[r²SCAN] LiCuGeF6 [#163]: in-plane electron effective mass m*ab = 0.60 m_e, electron effective mass along [001] = 0.58 m_e
[WC] Ti3Co2Al3 [#189]: N(E) within ~0.4 eV of EF = 0.623 states/eV per atom
[r²SCAN] FeB-type YPt [Pnma]: R at λ = 450 nm = 48 %, R at λ = 550 nm = 42 %, R at λ = 633 nm = 42 %, R at λ = 650 nm = 43 %
[r²SCAN] Mg2GaSbN4 [#31], at T = 600 K: wavenumber below which vibrational modes carry 50% of the heat current = 77 cm⁻¹, wavenumber below which vibrational modes carry 90% of the heat current = 212 cm⁻¹
[HSE] ordered Cs0.5Rb0.5OsO4 [#12]: largest unsigned sphere-projected magnetic moment among osmium sites = 0.33 Bohr magnetons, largest unsigned sphere-projected magnetic moment among oxygen sites = 0.10 Bohr magnetons
[r2SCAN shifted to the HSE06 gap + SOC] BiMgInBr6 [#163]: computed energy difference ΔE (absorption onset minus band gap) = 0.04 eV, photon energy hν at the 10 per micron onset of direct absorption = 2.36 eV, direct contribution to the absorption coefficient at 589 nm = 0.00 per μm, theoretical maximum power conversion efficiency of a 0.5 μm thick solar cell from direct absorption = 18.1 %
[r2SCAN+rVV10 shifted to the HSE06 gap] Cs2NaAmBr6 [Fm-3m]: refractive index in the long-wavelength limit = 1.72, optical permittivity ε_opt = 2.95, refractive index at a wavelength of 589 nm = 1.76, photon energy hν at the 1 per micron onset of direct absorption = 2.66 eV, computed energy difference ΔE (absorption onset minus band gap) = 0.12 eV, photon energy hν at the 10 per micron onset of direct absorption = 6.20 eV
[r2SCAN+rVV10] D023 hafnium trialuminide [#139], partner: Mg(0001): DFT (r2SCAN+rVV10) work of adhesion to the magnesium (0001) surface = 1.74 J/m²
[r2SCAN+rVV10] orthorhombic AuSn4 (110)/scheelite-type ZrGeO4 (112) interface (remark: this method failed a lab check: work of separation): ideal work of separation = 1.25 J/m²
[r²SCAN] GdGaO2 [#166] (remark: the magnetic order is undecided): maximum on-site magnetic moment = 6.85 Bohr magnetons, volume magnetization μ0M = 0.00 T, absolute spin polarisation at the Fermi level = 0.00 %, E(lowest non-FM order) − E(FM) = -3 meV per magnetic atom
[HSE] α-Al2O3 [R-3c], Ti on Al's site next to interstitial H: E(2+/+) - E_VBM = 3.54 eV, E_CBM - E(2+/+) = 4.56 eV, E(+/0) - E_VBM = 4.18 eV, E_CBM - E(+/0) = 3.93 eV, E(0/-) - E_VBM = 5.56 eV, E_CBM - E(0/-) = 2.54 eV
[r2SCAN and r2SCAN+rVV10] rocksalt lead telluride: optical permittivity ε_opt = 23.4, ionic contribution to the dielectric constant = 254, index of refraction (n) = 4.84, optical birefringence = 0.000, below-bandgap Fresnel reflectance = 0.432, electronic polarizability = 14.4 Å³ per formula unit; vs experiment: electronic permittivity 33 (cubic), refractive index 5.48 (at 18520 nm)
[HSE] TlAcSeS [R3m]: computed Eg^dir = 2.61 eV, computed Eg^SOC = 2.46 eV, computed direct band gap with SOC = 2.46 eV
[r2SCAN+rVV10] Ag2GeSbSe4 [#31]: D(EF) with spin-orbit interaction = 0.41 per eV per atom
[PBEsol+DMFT] normal spinel magnesium aluminate, Co dopant on a Mg site, 1/8 substitution: largest paramagnetic-state d-shell local moment at long times = 2.864 Bohr magnetons, max. instantaneous d moment = 2.886 Bohr magnetons
[r2SCAN shifted to the HSE06 gap] Ag3Cd2RuO6 [C2/m]: computed energy difference ΔE (absorption onset minus band gap) = 0.06 eV, photon energy hν at the 10 per micron onset of direct absorption = 2.05 eV, direct contribution to the absorption coefficient at 589 nm = 14 per μm, theoretical maximum power conversion efficiency of a 0.5 μm thick solar cell from direct absorption = 27.6 %
[r²SCAN] Ta2Pd9Cu [P4/mmm]: Ta 5d contribution to N(EF) in states per eV per Ta atom = 0.38, Pd 4d contribution to N(EF) in states per eV per Pd atom = 0.12, Cu 3d contribution to N(EF) in states per eV per Cu atom = 0.38
[r²SCAN] GdAg2O4 [#15], Mössbauer hyperfine parameters of 155Gd: Gd isomer shift relative to the SmPd3 source = 0.54 mm/s, quadrupolar coupling constant at the Gd nucleus = 1.04 mm/s, Vzz at the Gd nucleus = 2.37 ×10²¹ V/m², EFG asymmetry parameter η at the Gd site = 0.05
[HSE06 + SOC] Ca6HfS8 [#225], electron transport: Seebeck coefficient (1e+18 cm⁻³ doping, 300 K) = -514 μV K⁻¹, Seebeck coefficient (1e+19 cm⁻³ doping, 300 K) = -319 μV K⁻¹, Seebeck coefficient (1e+20 cm⁻³ doping, 300 K) = -148 μV K⁻¹, Seebeck coefficient (1e+21 cm⁻³ doping, 300 K) = -45 μV K⁻¹
[r²SCAN] InB4O7 [#31]: O 2p orbital occupancy per atom = 4.9, normalized first moment of the occupied O 2p projected density of states about the VBM = -5.74 eV
[r²SCAN] Hf2TiGa [P4/mmm]: abs. cross section per particle volume (small sphere in water, 400–700 nm) = 15 μm²/μm³, abs. cross section per particle volume (small sphere in water, 700–1350 nm) = 4.1 μm²/μm³
[r2SCAN+rVV10 with HSE06 band edges] C20H4F10O6 [#14], Cl dopant on a F site, Wyckoff site 4e at 0.1, 0.03, 0.67, growth conditions giving the lowest defect formation energy: ΔHf (EF = E_VBM + Eg/2) = 0.08 eV
[r2SCAN+U+rVV10] NiFeCl5 [#15]: volume magnetization μ0M = 0.21 T
[r2SCAN+U+rVV10] Mn5CrO12 [#12]: phonon free energy Fph(50 K) = 82 meV per atom, phonon free energy Fph(100 K) = 81 meV per atom, phonon free energy Fph(200 K) = 76 meV per atom, phonon free energy Fph(298 K) = 65 meV per atom, phonon free energy Fph(600 K) = -1 meV per atom, phonon free energy Fph(1000 K) = -143 meV per atom
[PBEsol+DMFT] FeSn4 [P4/mcc], +1% biaxial strain in the (001) plane: largest paramagnetic-state d-shell local moment at long times = 0.462 Bohr magnetons, max. instantaneous d moment = 1.771 Bohr magnetons, quasiparticle mass enhancement 1/Z = 1.429
[r2SCAN+rVV10 with HSE06 band edges] SrZn2Sb2 [P-3m1], Zn on Sr's site, in the growth that favours it most: ΔHf (EF = E_VBM + Eg/2) = 0.72 eV
[HSE] Mo2IrO6 [#164], external pressure of 10 GPa (remark: not the ground state): net spin moment = 0.43 μB per atom
[G0W0 from r2SCAN] Ca6MgAg2 [#71]: inelastic lifetime τ of 2 eV electrons in the G0W0 approximation = 3.6 fs, mean free path for inelastic scattering of 2 eV electrons at the G0W0 level = 0.5 nm, mean free path for inelastic scattering of 5 eV electrons at the G0W0 level = 0.1 nm, hot-hole lifetime at 2 eV (G0W0) = 2.0 fs, hole λ_inel (2 eV, G₀W₀) = 0.8 nm
[GGA-PBE] B1 tantalum carbide: shear modulus of a randomly oriented polycrystal = 220 GPa, polycrystalline Young's modulus E = 538 GPa, aggregate Poisson's ratio = 0.225, C11 = 726 GPa, C12 = 126 GPa, C13 = 126 GPa; vs experiment: shear modulus 220 GPa (B1, 300 K), Young's modulus 537 GPa (room-temperature experiment of Brown et al. 1966), Poisson's ratio 0.24 (experiment of Brown et al. 1966), C11 550 GPa (B1, single crystal, neutron data), C12 150 GPa (B1, single crystal, neutron data)
[r2SCAN+rVV10] vertical WTeSe/PdSe2 heterostructure of monolayers: Eb = 16.18 meV Å⁻², d_int = 3.316 Å, interface dipole barrier = -0.065 eV
[PET-MAD-S 1.6 (machine-learned potential)] Sc5Zn4Al [#123]: lowest optical phonon frequency at Γ (imaginary shown as negative) = 69.47 cm⁻¹
[r2SCAN+U+rVV10] CrRhCl6 [C2]: TC = 3.0 K, molecular-field ordering temperature = 4.3 K, asymptotic Curie temperature = 4.3 K, width of the magnon spectrum = 1.3 meV, spin-wave stiffness = 3.5 meV Å², Aex = 0.02 pJ/m